Simulation summary

1. CoOs(NH$_3$)$_6$(SCN)$_6$ [P-1]: r2SCAN+rVV10 magnetic moment 0.02 μB per atom
2. grattarolaite (Fe$_3$PO$_7$) [R3m]: WC (remark: not the ground state) magnetic moment 1.36 μB per atom
3. HfVO$_4$ [I4$_1$md]: DFT (LDA) magnetic moment 0.17 μB per atom
4. Ca$_2$Pd$_2$Cu [Immm]: DFT (r2SCAN) magnetic moment 0.00 μB per atom
5. MgZn$_4$S$_5$ [P3m1]: DFT (r2SCAN) magnetic moment 0.00 μB per atom
6. hexagonal Fe$_3$Sn: r2SCAN+SOC magnetic moment 1.99 μB per atom; vs expt.: net moment = 1.7 μB/atom (at 2 K, by SQUID magnetometry, on a single crystal)
7. MgScTi$_4$Co$_6$ [I4/mmm]: DFT (r2SCAN) magnetic moment 0.26 μB per atom
8. Fr$_2$PaI$_6$ [Fm-3m]: r2SCAN+rVV10 magnetic moment 0.00 μB per atom
9. Eu$_2$MgGa$_3$ [Cm]: DFT (r2SCAN) magnetic moment 0.00 μB per atom
10. NdHI$_2$ [P6$_3$/mmc], shear strain of +0.75% between the [11-20] and [0001] directions: HSE06+D3(BJ) magnetic moment 0.75 μB per atom
11. GdLuO$_3$ [P-3m1], superlattice period 2 + 2: DFT (r2SCAN) magnetic moment 1.40 μB per atom
12. CrZn [P4/nmm], up-down-up-down spin configuration: rMS-RPBEl magnetic moment 0.00 μB per atom
13. ZrTiAs [Pnma]: DFT (r2SCAN) magnetic moment 0.00 μB per atom
14. V$_3$Pd$_4$ [P6/mmm]: DFT (r2SCAN) magnetic moment 0.00 μB per atom
15. VCr$_2$Rh$_5$ [I4/mmm]: DFT (r2SCAN) magnetic moment 0.40 μB per atom
16. Bi$_2$RuAlO$_6$ [R-3]: DFT (r2SCAN) magnetic moment 0.10 μB per atom
17. VPd$_5$Cu$_4$ [Pmma]: DFT (r2SCAN) magnetic moment 0.00 μB per atom
18. Ba3EuH4Cl4 [I4mm]: DFT (r2SCAN) magnetic moment 0.58 μB per atom
19. Ca$_3$Fe$_4$Ru$_2$Si$_6$ [C2/m]: DFT (r2SCAN) magnetic moment 0.00 μB per atom
20. CrMnCoGa [F-43m]: DFT (r2SCAN) magnetic moment 0.28 μB per atom
21. CsNa$_2$P [Pmmn]: hybrid DFT (HSE06) magnetic moment 0.00 μB per atom
22. Ir$_2$CoPt [R3m], (11-20) slab, slab thickness = 4.0 Å: DFT (PBEsol) magnetic moment 0.54 μB per atom
23. CrRuP$_2$ [Cmc2$_1$]: DFT (r2SCAN) magnetic moment 0.00 μB per atom
24. PbCu$_2$SiTe$_4$ [P3$_1$21]: DFT (r2SCAN) magnetic moment 0.00 μB per atom
25. MnCo$_2$Pd [P4mm], at p = 6 GPa: PBEsol+SOC magnetic moment 1.83 μB per atom
26. hafnium tritelluride [P2$_1$/m]: r2SCAN+rVV10 magnetic moment 0.00 μB per atom
27. MgWO4 [F-43m]: r2SCAN+U magnetic moment 0.00 μB per atom
28. Ge$_5$Te$_6$ [R-3m]: HSEsol magnetic moment 0.00 μB per atom
29. α-magnesium hydride [P4$_2$/mnm]: hybrid DFT (HSE06) magnetic moment 0.00 μB per atom
30. Mg$_8$PdPt$_2$ [Immm]: DFT (r2SCAN) magnetic moment 0.00 μB per atom
31. Co$_5$ZnAl$_2$B$_2$ [P4/mbm]: DFT (r2SCAN) magnetic moment 0.00 μB per atom
32. ZnBeO$_2$ [Pna2$_1$]: vdW-DF3-opt2 magnetic moment 0.00 μB per atom